formula; space group; system; theory; remark; calculated Eg [eV]; observed
AgMn(SO₄)₂; C2/m; -; r²SCAN+U; -; 0.45; -
Na₂ZnSiO₄; Pc; -; DD-r²SCANH with spin-orbit coupling; -; 7.37; -
KCo(HCO₂)₃; C2/c; -; HSE06 hybrid DFT; -; 4.67; -
BaSrMgSi₂O₇; P2₁; -; HSE06 hybrid DFT; -; 6.30; -
pseudo-hollandite TlCr₅Se₈; -; -; HSE06, corrected for spin-orbit coupling; -; 0.85; -
BiNbO₄; P-1; -1% isotropic strain within the (010) plane; HSE06 hybrid DFT; -; 3.68; unstrained BiNbO4 (P-1): band gap = 3.36 eV (powder, diffuse reflectance)
Ca2PdSn3; Cm; -; AM05; -; 0.00; -
ordered SnS₁.₇₅Se₀.₂₅; R3m; pressure: 1.5 GPa; HSE06 hybrid DFT; -; 1.76; -
Sc2InO; Cmcm; -; r2SCAN meta-GGA; -; 0.00; -
Sr₂TiNbO₆; P4/mmm; -; HSE06 hybrid DFT; -; 0.00; -
CdHgZn₃Se₅; Imm2; +3% biaxial (001) strain at constant perpendicular cell length; r2SCAN meta-GGA; -; 0.79; -
Cs₄PrDy₂BiSeS₇; Cm; -; HSE06 hybrid DFT; 4f levels left out; 2.83; -